DFT results

Ga3CuAs2Se2 (P-4m2, tetragonal), free holes by r2SCAN + spin-orbit coupling (remark: The undoped crystal's own electrons and holes change the coefficient by 10 μV/K or more up to 10¹⁹ per cm³ at 600 K and up to 10²⁰ at 900 K, and the second set's often at heavier doping and lower temperature too. Those values, of which some even have their sign reversed, hang on the gap, and on giving electrons and holes the same relaxation time. r2SCAN usually makes a gap too narrow. HSE06 gives these bands a gap of 0.91 eV) → maximum power factor per unit relaxation time (PF/τ) at room temperature 10 ×10¹⁰ W/(m K² s), maximum power factor per unit relaxation time (PF/τ) at 600 K 30 ×10¹⁰ W/(m K² s), maximum power factor per unit relaxation time (PF/τ) at 900 K 48 ×10¹⁰ W/(m K² s)
NiSi2 on Ga2AsP(001) by DFT (r2SCAN) → areal energy density of the interface 0.388 J/m^2
NbTlO2Cl2 (Amm2, orthorhombic) by r2SCAN+rVV10 → net spin moment 0.00 μB per atom
Mg4ZnIn4 (I4/mmm) by DFT (r2SCAN) → absolute value of the nuclear quadrupole coupling constant of zinc 4.81 MHz, highest-frequency Zn NQR line 1.44 MHz, main component Vzz of the EFG tensor at In 4.09 ×10²¹ V/m², (Vxx − Vyy)/Vzz at the In site 0.07, absolute value of the nuclear quadrupole coupling constant of indium 76.3 MHz, highest-frequency In NQR line 12.7 MHz
Cu6NiSc2 (C2/m, monoclinic) by DFT (r2SCAN) → plasma energy 4.19 eV, rms band velocity at the Fermi level 4.90 ×10⁵ m/s, ρ0λ product 14.7 ×10⁻¹⁶ Ω m², ωp,min 3.60 eV, ωp,max 4.74 eV, resistivity × MFP along the best axis 11.8 ×10⁻¹⁶ Ω m²
TaRuSr2O6(11-2) slab (C2/m, monoclinic) by DFT (r2SCAN) → surface energy 1.46 J/m^2
PtBiSbO6 (P-31c, trigonal) by r2SCAN + spin-orbit coupling → spin-splitting energy ΔE (VB) 0.00 meV, k-linear spin-splitting coefficient of the valence band 0.00 eV Å, spin splitting of the conduction band 0.00 meV, linear spin-splitting coefficient of the conduction band 0.00 eV Å
Zr2Hf (Pnma, orthorhombic) by DFT (r2SCAN) → Hf-5d N(EF) per eV per Hf atom 0.59, Zr-4d N(EF) per eV per Zr atom 0.65
Zn3Ga (I4/mmm) by DFT (r2SCAN) → Zn 3d electron count per atom (filled states) 10, EF-referenced center of mass of the occupied Zn 3d partial DOS -7.88 eV, Ga 4s electron count per atom (filled states) 1.7, EF-referenced center of mass of the occupied Ga 4s partial DOS -6.60 eV, Ga 4p electron count per atom (filled states) 3.3, EF-referenced center of mass of the occupied Ga 4p partial DOS -4.08 eV
Au2BaS2 (I4_1/amd, tetragonal) by hybrid DFT (HSE06) → computed E_gap 2.59 eV [measured: band gap 2.49 eV]
Sr3SeS2 (Immm, orthorhombic), electron transport by HSE06 + spin-orbit coupling → maximum power factor per unit relaxation time (PF/τ) at room temperature 10 ×10¹⁰ W/(m K² s), maximum power factor per unit relaxation time (PF/τ) at 600 K 28 ×10¹⁰ W/(m K² s), maximum power factor per unit relaxation time (PF/τ) at 900 K 49 ×10¹⁰ W/(m K² s)
PuBiBa2O6 (C2/m, monoclinic) by r2SCAN shifted to the HSE06 gap → computed energy difference ΔE (absorption onset minus band gap) 0.52 eV, direct optical absorption onset E_onset at 10 μm⁻¹ 3.08 eV, α_dir(589 nm) 0.00 per μm, ideal solar cell efficiency for a 0.5 μm thick absorber with direct absorption only 8.0 %
K2NaAlO3 (C2/m) by DFT (r2SCAN) → cell volume per atom 15.5 Å³ per atom
RuRhGaGe (F-43m), on the lattice of RuCoGaGe by HSE12s → electronic DOS in a window of about ±0.2 eV centered on the Fermi energy 0.136 states/eV per atom
AuCoTa (I4mm, tetragonal) by DFT (r2SCAN) → mean combined spin moment of each Co atom and the polarization it induces 0.90 Bohr magnetons
Ag2ZnSiS4 (Pmn21), Zn on Ag's site, in the growth that favours it most by r2SCAN with HSE06 band edges → defect formation energy of the +1 charge state for EF at the valence band edge -0.33 eV, defect formation energy of the -1 charge state for EF at the valence band edge 4.51 eV
Pt(100) on BaWO4(001) by r2SCAN+rVV10 with HSE06 band edges (remark: this method failed a lab check: a barrier's change between two metals on one substrate) → electron injection barrier 2.37 eV, hole injection barrier 3.85 eV
Co2As2O5 (P-1, triclinic) by r2SCAN+U → E_form -1.35 eV per atom
Pd2PtCu4 (Immm) by DFT (r2SCAN) → NN Pt–Cu separation 2.56 angstrom, NN Pd–Cu separation 2.59 angstrom
ZnCdSe (37.5% Zn)/Zn0.3125Cd0.125Mg0.5625S0.375Se0.625 heterostructure, strained to InP (001) by HSE06 + spin-orbit coupling → CBO (Zn0.3125Cd0.125Mg0.5625S0.375Se0.625 relative to Zn0.375Cd0.625Se) 0.739 eV, VBO (Zn0.375Cd0.625Se relative to Zn0.3125Cd0.125Mg0.5625S0.375Se0.625) 0.544 eV, computed band gap Eg of Zn0.375Cd0.625Se 1.62 eV, computed band gap Eg of Zn0.3125Cd0.125Mg0.5625S0.375Se0.625 2.90 eV
SnCSi3 (Cm) by DFT-PBEsol (remark: doubtful: the cell and its end members may not have kept one structure) → energy relative to the composition-weighted average of Sn2Si3 and C2Si3 in their Cm forms 11.65 meV per atom
SnZn2GeN4 (I-4, tetragonal), +1% uniaxial strain along [001] by PBEsol0+SOC → computed minimum vertical band gap 2.593 eV
WNb2B6 (R-3m, rhombohedral) by SCAN+rVV10 → electronic DOS in a window of about ±0.2 eV centered on the Fermi energy 0.379 states/eV per atom
ZnCu2GeTe2S2 (C2, monoclinic) by DFT (r2SCAN) → VB1–VB2 splitting 0.01 eV
Heusler Co2MnSi (Fm-3m) by DFT (r2SCAN) → ρ 7.67 g/cc, signed distance to the hull of all other phases (positive above) -73 meV per atom, cohesive energy (E_coh) 4.81 eV per atom, DOS at the Fermi level 0.28 per eV per atom
Ni2VTeSe2 (P21/m) by r2SCAN+rVV10 → cell volume per atom 20.1 Å³ per atom
Ta2Pt3Se8 (Pbam) by DFT (r2SCAN) → lattice thermal conductivity κa at room temperature from r2SCAN BTE calculations 2.05 W/mK, κL along b at room temperature (r2SCAN, phonon BTE) 1.52 W/mK, c-axis lattice thermal conductivity at room temperature from the Boltzmann transport equation with r2SCAN 17.22 W/mK, cutoff MFP giving half of the total lattice thermal conductivity at room temperature by the BTE with the r2SCAN meta-GGA 54.2 nm, direction-averaged phonon thermal conductivity of the isotopically pure crystal at room temperature from the Boltzmann transport equation with r2SCAN 7.06 W/mK, four-phonon scattering fraction for heat-carrying modes at room temperature from the Boltzmann transport equation with r2SCAN 7.3 %
PtRh2Fe5 (I4/mmm, tetragonal) by DFT (r2SCAN) → shear modulus of elasticity 76.2 GPa, E 203 GPa, Poisson's coefficient ν 0.33, ρ 10.7 g/cc, hydrostatic bulk modulus 202 GPa, Ranganathan–Ostoja-Starzewski anisotropy index 1.1
PtGeSe3 (C2/m, monoclinic) by r2SCAN+rVV10 and r2SCAN → electron Fröhlich coupling constant 0.161, binding energy of the electron polaron 4.2 meV, polaron-renormalized electron effective mass 0.38 m₀, Fröhlich polaron coupling constant for holes 0.242, hole polaron binding energy 6.4 meV, hole polaron effective mass 0.90 m₀
ScAl3(110) on cubic CdS(110) by r2SCAN+rVV10 with HSE06 band edges (remark: this method failed a lab check: a barrier's change between two metals on one substrate) → electron injection barrier 0.0528 eV, hole injection barrier 2.06 eV
C4H12F2Ga2N2O8P2 (P-1, triclinic) by r2SCAN+rVV10 → mean net atomic charge of N from Bader analysis -1.11 e, mean net atomic charge of H from Bader analysis 0.23 e, mean net atomic charge of Ga from Bader analysis 2.10 e, mean net atomic charge of C from Bader analysis 0.29 e, mean net atomic charge of P from Bader analysis 3.89 e, mean net atomic charge of O from Bader analysis -1.52 e
Zn3NiCa2Ge4 (P-4m2, tetragonal) by DFT (r2SCAN) → ρ 5.67 g/cc